DFT results

| compound | space group | method | superconducting critical temperature Tc from the isotropic Eliashberg equations [K] | measured |
|---|---|---|---|---|
| CaPt₃As | I4mm, tetragonal | isotropic Eliashberg theory in r2SCAN | 0.8 | - |
| RhCu2 | P-3m1 | isotropic Eliashberg theory in PBEsol | 0.0 | - |
| TaNb6Bi | Pm-3 | isotropic Eliashberg theory in PBEsol | 0.1 | - |
| Li4Ba3Bi4 | Immm | isotropic Eliashberg theory in PBEsol | 0.0 | - |
| IrTe₂ | P3̄m1, trigonal | isotropic Eliashberg theory in r2SCAN | 5.2 | - |
| ThPd₅ | P6̄2m, hexagonal | isotropic Eliashberg theory in PBEsol | 0.0 | - |
| InPb3 | R-3m | isotropic Eliashberg theory in PBEsol | 4.5 | - |
| β-Sn-type InSb | - | isotropic Eliashberg theory in PBEsol | 4.2 | InSb (like A5): superconducting temperature 4.8 K (quenched from 170 kbar into liquid nitrogen) |
| CaAu | Cmcm, orthorhombic | isotropic Eliashberg theory in PBEsol | 0.0 | - |
| LiPd₂CuH | P4/mmm, tetragonal | isotropic Eliashberg theory in PBEsol | 0.0 | - |
| LiRu₂Rh₂ | R3̄m, rhombohedral | isotropic Eliashberg theory in PBEsol | 0.0 | - |
| Hf₆CoIn₂ | P6̄2m, hexagonal | isotropic Eliashberg theory in PBEsol | 5.1 | - |
| La₂C₃ | C2/m, monoclinic | isotropic Eliashberg theory in PBEsol | 4.7 | La2C3 (Pu2C3 type, I-43d): superconducting temperature 13.2 K |
| LiCaPd₂Sb₂ | P3̄m1, trigonal | isotropic Eliashberg theory in PBEsol | 3.0 | - |
| Y₂ON | I4₁/amd, tetragonal | isotropic Eliashberg theory in PBEsol | 0.5 | - |
| LaCoGe₃ | I4mm, tetragonal | isotropic Eliashberg theory in PBEsol | 0.0 | - |
| Sr5Ga5Si3H2 | R3m | isotropic Eliashberg theory in PBEsol | 2.0 | - |
| Nb₃ReOs₂ | P3̄m1, trigonal | isotropic Eliashberg theory in PBEsol | 15.5 | - |
| V₄AlGeC₂ | P6̄m2, hexagonal | isotropic Eliashberg theory in PBEsol | 0.0 | - |
| MgCd | Pmma, orthorhombic | isotropic Eliashberg theory in PBEsol | 0.0 | - |
| Pb₃Bi | Cmcm, orthorhombic | isotropic Eliashberg theory in PBEsol | 5.0 | Pb0.75Bi0.25 (alloy, amorphous): superconducting temperature 6.9 K (film) |
| Ti2Mo | P-3m1 | isotropic Eliashberg theory in PBEsol | 9.5 | - |
| MgIr₂ | P6₃/mmc, hexagonal | isotropic Eliashberg theory in PBEsol | 1.7 | - |
| Na₂PtAg₃ | R3̄m, rhombohedral | isotropic Eliashberg theory in PBEsol | 0.0 | - |
| LuIr₂Si₂ | P4/nmm, tetragonal | isotropic Eliashberg theory in r2SCAN | 2.8 | - |
| Hf₂Ta₃Re | R3̄m, rhombohedral | isotropic Eliashberg theory in PBEsol | 1.4 | - |
| Ti₃TlC | Pm3̄m, cubic | isotropic Eliashberg theory in PBEsol | 0.0 | - |
| YB2C2 | P4/mbm | isotropic Eliashberg theory in r2SCAN | 2.7 | superconducting temperature 1 K (by heat capacity, on a textured polycrystal) |
| PbThTe | I4/mmm | isotropic Eliashberg theory in PBEsol | 0.0 | - |
| HfBeB | I4₁md, tetragonal | isotropic Eliashberg theory in PBEsol | 1.1 | - |
| TlCu4Se3 | P4/mmm | isotropic Eliashberg theory in PBEsol | 0.0 | - |
| LuTl3 | Pm-3m | isotropic Eliashberg theory in PBEsol | 1.3 | - |